orthorhombic CsMgAuSe2 [Cmme] | r2SCAN+rVV10 | electron effective mass mn* (density of states): 0.40 m_e | conduction band effective density of states Nc at 300 K: 6.4e+18 per cm³ | energy offset of the second conduction band from the first: 0.53 eV | hole effective mass mh*: 0.71 m_e | effective hole mass for density of states calculations: 2.4 m_e | effective density of states for holes at T = 300 K: 9.3e+19 per cm³
tetragonal lutetium oxyiodide [P4/nmm] | r2SCAN | net magnetic moment μ: 0.0 μB/atom
orthorhombic TlCdGaF6 [Imma] | r2SCAN | average electron effective mass: 1.00 m_e
rhombohedral CuCo2FeCr8S16 [R3m] | r2SCAN | stiffness matrix element C11: 159 GPa | stiffness matrix element C12: 63.0 GPa | stiffness matrix element C13: 58.6 GPa | stiffness matrix element C33: 164 GPa | stiffness matrix element C44: 43.5 GPa | stiffness matrix element C14: -6.5 GPa
hexagonal RbSrBO3 [P63/mmc] | r2SCAN | EFG tensor eigenvalue Vzz for O: -6.94 ×10²¹ V/m² | η of the EFG at O: 0.54 | abs(CQ) for O: 4.29 MHz | highest nuclear quadrupole resonance frequency of oxygen: 1.22 MHz
rhombohedral ordered CaSe0.5S0.5 (21-34) surface [R-3m], terminated by Ca2SeS over Ca2SeS, from the bulk band edges | r2SCAN | surface ionisation energy: 4.9 eV
monoclinic Rb8Pt3O8 [C2/m] | r2SCAN+rVV10 | net magnetic moment μ: 0.0 μB/atom
monoclinic ordered Rb0.2Na0.8I [C2/m] | r2SCAN+rVV10 | volume per atom: 36 Å³/atom
monoclinic AgInSeS [Cc], Ag_In + In_Ag antisite pair, charge: 0 | r2SCAN+rVV10 | total energy change on exchanging the positions of two nearby atoms: 1.11 eV
Ba2PdZn4Ga3 [P-4m2] | r2SCAN | σ_abs/V for a small spherical nanoparticle in water at λ = 400–700 nm: 19 μm²/μm³ | σ_abs/V for a small spherical nanoparticle in water at λ = 700–1350 nm: 5.8 μm²/μm³
tetragonal BaSn2 [I41/amd] | r2SCAN | volume per atom: 36 Å³/atom [experimental value: BaSn2 (P-3m1): volume 34.65 Å³/atom (293 K, diffraction)]
orthorhombic palladium phosphide sulfide [Pbcn], gap: HSE06, wavelength: 1550, thickness: 500 | an independent-particle absorption spectrum (r2SCAN, shifted to HSE06's gap) | calculated optical absorption edge minus bandgap: 0.20 eV | refractive index at 1550 nm: 3.36 | refractive-index anisotropy at 1550 nm: 0.673
monoclinic titanium borate [C2/c] | r2SCAN+U (remark: without LO-TO splitting) | highest phonon wavenumber at q = 0 (without LO–TO splitting): 1225 cm^-1
Cs2HgPo [Fm-3m] | r2SCAN+rVV10 | volume per atom: 45 Å³/atom
trigonal ruthenium ditelluride [P-31m] | HSE06 | calculated Eg (direct): 1.09 eV
tetragonal Sr2BeGe2O7 [P-421m] | r2SCAN shifted to the HSE06 gap | optical absorption edge at 1 μm⁻¹ (direct transitions only): 5.78 eV | calculated absorption onset relative to the band gap: 0.19 eV | optical absorption edge at 10 μm⁻¹ (direct transitions only): 6.49 eV | absorption coefficient at 589 nm from direct transitions: 0.00 per μm | photovoltaic efficiency limit of a 0.5 μm film from direct optical transitions: 0.0 %